Computed values

Within r²SCAN, Co3 Mn4 Ru1 (Pmmm, #47) is found to have a magnetic moment per atom of 1.9 μ_B/atom.
CaFe2ScN3 (Pmmm) was studied in r²SCAN, where its maximum atomic magnetic moment μ_max equals 2.58 Bohr magnetons, its J_s equals 0.00 T, its absolute spin polarisation at the Fermi level equals 0.00 % and its energy change from FM to the most stable non-FM ordering equals -245 meV per magnetic atom.
Within r²SCAN, Zr2Fe3Ga (P63/mmc) is found to have a NN Fe–Fe separation of 2.45 Å, a nearest-neighbour bond length d(Fe–Ga) of 2.55 Å and a nearest-neighbour bond length d(Zr–Fe) of 2.95 Å.
Within r²SCAN, Co1 La1 Zn1 (P6̄m2, #187) (remark: doubtful: a missing or small moment may come from starting with too little spin, or none) is found to have a density of states within about 0.2 eV of the Fermi energy of 0.786 states/eV per atom and an average v_F of 2.982 10⁵ m/s.
Within r²SCAN, Al4 Fe1 Mn1 (P4/mmm, #123) (without spin polarization) is found to have a cell volume per atom of 13 Å^3/atom.
O4 S1 Sr1 (P2₁/c, #14) (T = 300 K) was studied in r²SCAN, where its median group speed of heat-conducting phonon modes equals 2.5 km s⁻¹ and its median phonon lifetime (heat-carrying modes) equals 3.2 ps.
Co1 La4 Ru3 Si4 (P4̄m2, #115) was studied in r²SCAN, where its ⟨V_Bader⟩(La) equals 26.0 Å3, its ⟨V_Bader⟩(Co) equals 14.0 Å3, its ⟨V_Bader⟩(Ru) equals 18.6 Å3 and its ⟨V_Bader⟩(Si) equals 20.1 Å3.
Pd1 Sn3 Y1 (I4mm, #107) was studied in r²SCAN, where its V_zz(Y) equals -0.82 ×10²¹ V/m², its EFG asymmetry parameter η at the Y site equals 0.00, its V_zz(Pd) equals -2.69 ×10²¹ V/m², its EFG asymmetry parameter η at the Pd site equals 0.00, its magnitude of the Pd quadrupole coupling constant equals 42.9 MHz and its highest nuclear quadrupole resonance frequency of palladium equals 12.9 MHz.
Fe1 Pd6 Sc1 (P4/mmm, #123) was studied in r²SCAN, where its nearest-neighbour bond length d(Fe–Pd) equals 2.72 Å, its NN Pd–Pd separation equals 2.72 Å and its nearest-neighbour bond length d(Sc–Pd) equals 2.77 Å.
N3 Si1 Ti4(0001) (P6₃/mmc, #194) (slab: large) was studied in RPBE, where its RPBE adsorption energy of CO equals -2.527 eV.
Within r²SCAN, Ag1 S3 Sn1 Y1 (P2₁/m, #11) is found to have a ΔE_hull of 110 meV atom⁻¹, an atomization energy per atom of 4.28 eV per atom, a D_calc of 4.89 g/cm^3 and a SOC-corrected formation energy of -1.093 eV per atom.
Ba1 F8 Y2 (C2/m, #12) (T = 600 K) was studied in r²SCAN, where its lattice contribution to the thermal conductivity parallel to a equals 1.8 W/(m·K), its b-axis lattice thermal conductivity equals 1.5 W/(m·K) and its lattice thermal conductivity along [001] equals 1.8 W/(m·K).
Cr1 Te3 (P2₁/c, #14) was studied in r2SCAN+rVV10, where its second-order elastic constant C46 equals -11.4 GPa.
Al16 Ir7 Zr6 (Fm3̄m, #225) was studied in r²SCAN, where its E_form equals -0.9 eV per atom.
RbInGe2Br8 (P-1) was studied in r2SCAN+rVV10, where its ΔE_hull equals 76 meV atom⁻¹, its atomization energy per atom equals 2.85 eV per atom and its D_calc equals 4.07 g/cm^3.
A neutral Cu-on-In antisite (site 3 of 3) in Pd6CuIn5 (C2/m) (24-atom cell) was studied in r2SCAN+D3(BJ), where its density of states within about 0.4 eV of the Fermi energy equals 0.361 states/eV per atom.
Within r²SCAN, Ag2 Ge1 Mg1 S4 (I4̄, #82) is found to have a V_zz(Mg) of -0.31 ×10²¹ V/m², an EFG asymmetry parameter η at the Mg site of 0.00, a magnitude of the Mg quadrupole coupling constant of 1.51 MHz, a highest nuclear quadrupole resonance frequency of magnesium of 0.453 MHz, a V_zz(Ge) of -0.195 ×10²¹ V/m² and an EFG asymmetry parameter η at the Ge site of 0.00.
Fe1 Ga1 Mn1 V1 (P4̄3m, #215) was studied in PBEsol+DMFT, where its highest long-lived on-site d-electron moment in the paramagnetic (PM) phase equals 1.908 Bohr magnetons, its largest unscreened (instantaneous) d-shell local moment equals 2.719 Bohr magnetons and its quasiparticle mass renormalization equals 2.548.
Within r²SCAN, Hf1 Pd2 Y1 (P4/mmm, #123) is found to have a cell volume per atom of 20 Å^3/atom.
Pt1 Rh1 Sn1 (P6₃/mmc, #194) was studied in r²SCAN, where its second-order elastic constant C11 equals 285 GPa, its second-order elastic constant C12 equals 221 GPa, its second-order elastic constant C13 equals 121 GPa, its second-order elastic constant C33 equals 315 GPa and its second-order elastic constant C44 equals 24.2 GPa.
As1 Co1 F6 Rb1 (P1, #1) was studied in r2SCAN+U, where its magnetic moment per atom equals 0.3 μ_B/atom.
Within r2SCAN with HSE06 band edges, Al substituting for Mg in Cd1 Mg2 O3 (P3̄m1, #164) (remark: further charges may be stable) is found to have a (+/0) level relative to the valence band maximum of 3.62 eV and a (+/0) level's depth below the conduction band minimum of 0.03 eV.
In₂O₃-Ga₂O₃-ZnO-SnO₂ glass (molar ratio 29.8:22.9:29:18.3) was studied in r2SCAN+rVV10 (remark: a learned potential made the glass), where its material density equals 6.21 g/cm^3.
fluorite-type PtAl₂ was studied in SCAN+rVV10, where its cell volume per atom equals 17 Å^3/atom. Measurements on it find a volume of 17.20 Å³/atom (diffraction).
Within r²SCAN, Ir1 Pt3 Sb8 (R3̄, #148) is found to have a nearest-neighbour bond length d(Ir–Sb) of 2.65 Å and a nearest-neighbour bond length d(Pt–Sb) of 2.69 Å.
Within vdW-DF2, Co4 Fe4 Ni5 (I4/m, #87) is found to have a density of states within about 0.4 eV of the Fermi energy of 1.013 states/eV per atom, a spin polarization near the Fermi level of -52.28 % and a maximum site-projected spin moment of 2.611 Bohr magnetons.
Be1 Cs1 O4 P1 (Pnma, #62) was studied in r²SCAN, where its cell volume per atom equals 14 Å^3/atom. Experiment gives Be1 Cs1 O4 P1 (Pnma) a volume of 14.15 Å³/atom (diffraction).
Within r2SCAN+U, Cr1 F6 In3 (R3̄, #148) is found to have a nearest-neighbour bond length d(Cr–F) of 1.92 Å and a nearest-neighbour bond length d(In–F) of 2.30 Å.
Co4Si (I4/m) was studied in r²SCAN, where its E_form equals -0.1 eV per atom.
Ag2 F6 Pu1 (Immm, #71) was studied in r²SCAN, where its computed direct gap E_g^dir equals 1.02 eV and its computed band gap including spin-orbit coupling equals 1.11 eV.
the alumina/crystalline Ta₃HfN₄ interface, interfacial oxygen 4.5 nm⁻² was studied in r²SCAN (remark: a learned potential made the glass), where its Φ_m of the separated electrode equals 5.572 eV.
Ca2 Co1 Np1 O6 (P2₁/c, #14) was studied in r2SCAN+U, where its ΔE_hull equals 7 meV atom⁻¹, its D_calc equals 6.20 g/cm^3 and its SOC-corrected formation energy equals -2.986 eV per atom.